At the DFT-PBEsol level, RuAsP (space group No. 31) shows a volume of 15 Å^3/atom.
At the r²SCAN+rVV10 level, Cs2NiFeS4 (space group No. 70) shows a NN Ni–S separation of 2.20 Å, a NN Fe–S separation of 2.21 Å and a NN Cs–S separation of 3.54 Å.
According to MACE-MPA-0 (machine-learned potential), Ta2Mn3Be (space group R-3m) has a minimum optical phonon frequency ω_min at the Γ point (imaginary modes negative) of 96.69 cm^-1.
According to DFT-r2SCAN, Cd5Sn3Se8 (space group No. 166) (+1.5% biaxial strain in the (0001) plane) has a minimum optical phonon frequency ω_min at the Γ point (imaginary modes negative) of 38.31 cm^-1.
At the DFT-r2SCAN level, LiAcTh2N4 (space group No. 63) shows a lithium electric field gradient (Vzz) of 0.13 ×10²¹ V/m², an asymmetry parameter of the electric field gradient at Li of 0.71, an absolute value of eQV_zz/h at the lithium nucleus of 0.126 MHz, a frequency of the uppermost Li NQR line of 0.068 MHz, an actinium electric field gradient (Vzz) of 16.0 ×10²¹ V/m² and an asymmetry parameter of the electric field gradient at Ac of 0.14.
At the DFT-PBEsol level, Co3Sb (space group No. 221) (remark: without LO-TO splitting) shows a highest-frequency Γ mode without LO–TO splitting of 282 cm^-1.
According to r²SCAN+rVV10, GeSbSe (space group No. 12) has an E_exf of 23.0 meV/Å², an exfoliation energy of 112 meV atom⁻¹ and a single-layer ionisation potential of 4.75 eV.
At the r²SCAN+rVV10 level, Nb3SeI3Br4 (space group P3m1) shows an electron band mass of 2.30 m₀.
At the DFT-r2SCAN level, Ni8AlGe2 (space group No. 71) shows a volume of 12 Å^3/atom.
At the DFT-r2SCAN level, Sr4CaAl9 (space group No. 166) shows a ΔHf of -0.3 eV atom⁻¹.
According to r²SCAN+D3(BJ), CH3Cl3Sn (space group Pnma) has an a of 6.330 Å, a b-axis length of 9.586 Å, a c lattice constant of 10.28 Å, a mass density of 2.558 g/cm³, a mean distance to the closest neighbouring atom of 1.685 Å and a shortest Sn–X distance (X in the first shell) of 2.116 Å. In experiments on CH3Cl3Sn (Pnma), a = 6.411, b = 9.564, c = 10.637 Å (293 K, diffraction, on the paper's own axes).
At the MS-PBEl level, RbSr2TaO5 (space group No. 71) shows an electron band mass of 1.15 m₀.
At the DFT-HSE06 level, CdHg2In3Sb3S3 (space group No. 8) shows a calculated band gap of 0.4 eV.
At the DFT-HSE06 level, KPbScBr6 (space group No. 163) shows a calculated band gap of 4.3 eV.
According to r²SCAN with HSE06's shift, glassy Si64N36 (at.%, ρ = 2.362 g/cm³) (remark: a learned potential made the glass; this method failed a lab check: refractive index) has a refractive index at a wavelength of 633 nm of 3.153.
According to DFT-r2SCAN, Hf3Te4 (space group P63/m) has a volume of 29 Å^3/atom.
At the DFT-r2SCAN level, AuPO4 (space group No. 82) shows a modulus of rigidity (Hill average) of 48.79 GPa, a Young's modulus (Voigt–Reuss–Hill average) of 118.0 GPa, a single-crystal elastic constant C11 of 252.3 GPa, a single-crystal elastic constant C12 of -51.79 GPa, a single-crystal elastic constant C13 of 45.47 GPa and a single-crystal elastic constant C33 of 70.13 GPa.
According to DFT-r2SCAN, LaTi2Ir2 (space group No. 139) has a bulk elastic modulus of 142 GPa.
According to DFT-r2SCAN, MgAu5Al (space group No. 123) has an abs. cross section per particle volume (small sphere in water, 400–700 nm) of 20 μm²/μm³ and an abs. cross section per particle volume (small sphere in water, 700–1350 nm) of 1.9 μm²/μm³.
According to r²SCAN with spin–orbit coupling, Zr2CrPt (space group No. 123) has a zirconium orbital moment m_orb for S ∥ c of -0.003 μB, a chromium orbital moment m_orb for S ∥ c of -0.014 μB and a platinum orbital moment m_orb for S ∥ c of -0.003 μB.
At the DFT-r2SCAN level, HfTiNbAu (space group No. 99) shows a reflectivity (450 nm) of 49 %, a reflectivity (550 nm) of 54 %, a reflectivity (633 nm) of 59 % and a reflectivity (650 nm) of 59 %.
According to DFT-r2SCAN, the (101) surface of FeCoSn4 (space group I422) (ending in Sn over Fe) has an E_vac − EF of 4.2 eV.
According to DFT-r2SCAN, Cs3NaIrO6 (space group No. 167) has a ratio of bulk modulus to shear modulus of 2.21, a compressional wave velocity of 3.32 km s⁻¹, a S-wave velocity VS of 1.77 km s⁻¹, an average elastic wave velocity vm of 1.97 km s⁻¹, a characteristic Debye temperature Θ of 218 K and a lower limit of lattice thermal conductivity of 0.52 W m-1 K-1.
According to r²SCAN+rVV10, CuGa3As2Te2 (space group No. 115) (at 300 K) has a 50% quantile of the κL-weighted phonon frequency distribution of 45 cm^-1 and a 90% quantile of the κL-weighted phonon frequency distribution of 100 cm^-1.
At the WC level, In2Ga3AlAs6 (space group No. 25) shows a calculated energy gap between occupied and unoccupied states of 0.155 eV.
At the DFT-r2SCAN level, EuCo4P3 (space group P4/mmm) shows a magnetic moment of 0.9 μB/atom.
According to r²SCAN with spin–orbit coupling, free carriers (electrons) in wurtz-stannite Cu2HgSiS4 (remark: The undoped crystal's own electrons and holes change the coefficient by 10 μV/K or more up to 10¹⁸ per cm³ at 900 K, and the second set's often at heavier doping and lower temperature too. Those values hang on the gap, and on giving electrons and holes the same relaxation time. r2SCAN usually makes a gap too narrow. HSE06 gives these bands a gap of 1.64 eV) has a thermopower at 600 K for a doping level of 1e+18 cm⁻³ of -397 μV K⁻¹, a thermopower at 600 K for a doping level of 1e+19 cm⁻³ of -211 μV K⁻¹ and a thermopower at 600 K for a doping level of 1e+20 cm⁻³ of -82 μV K⁻¹.
According to r²SCAN+SOC, TiAu4 (space group No. 87) (+0.75% uniaxial strain along [100]) has an average DOS within approximately ±0.2 eV of the Fermi level of 0.614 states/eV per atom.
At the Stillinger-Weber (force field) level, HgZn5S6 (space group No. 156) shows a minimum optical phonon frequency ω_min at the Γ point (imaginary modes negative) of 32.75 cm^-1.
According to DFT-HSE06, the random-alloy phase of Fe0.083Bi1.917S3 (space group No. 62) has a calculated band gap of 1.6 eV.
According to DFT-r2SCAN, MgCu2P2 (space group P-3m1) has an unscreened Drude plasma frequency ħω_p of 5.51 eV, a smallest eigenvalue of the unscreened plasma frequency tensor of 3.90 eV, a lowest plasmon excitation energy of 2.66 eV, a spectral width of the transmission window above the plasmon of 0.00 eV, a plasmonic FOM (−Re ε/Im ε) at 633 nm of 1.5 and a solar absorptance of an opaque sample of 38 %.
According to r²SCAN+rVV10, Co3PtSe8 (space group No. 12) has an imaginary part of the interband dielectric function at 3 eV of 12 and an imaginary part of the interband dielectric function at 5 eV of 6.0.